Computed values

Experimentally, YbFe2Ge2 (I4/mmm) has a bulk modulus of 161 GPa (powder, 295 K, synchrotron XRD in a diamond anvil cell to 53 GPa). We ran DFT-r2SCAN on YbFe2Ge2 [I4/mmm] and found that its d ln M/d ln V is 0.59 and its bulk modulus is 94.5 GPa. When Y3InN [#194] is calculated with DFT-r2SCAN, the d ln M/d ln V is 0.07 and the bulk modulus is 71.2 GPa. When FeCo2Ir [#123] is calculated with DFT-r2SCAN, the d ln M/d ln V is 0.39 and the bulk modulus is 227 GPa. We ran r²SCAN+U on Mn6O5F7 [#1] and found that its d ln M/d ln V is 0.03 and its bulk modulus is 66.8 GPa. When Mn2Pd9Au [P4/mmm] is calculated with DFT-r2SCAN, the d ln M/d ln V is 0.29 and the bulk modulus is 166 GPa. When Sc4RhIn3 [#123] is calculated with DFT-r2SCAN, the d ln M/d ln V is 0.64 and the bulk modulus is 81.7 GPa. When Sc3CoRu2Ga3 [P-62m] is calculated with DFT-r2SCAN, the d ln M/d ln V is 3.16 and the bulk modulus is 129 GPa. When CeRu4Sn6 [#121] is calculated with DFT-r2SCAN, the d ln M/d ln V is 2.57 and the bulk modulus is 127 GPa.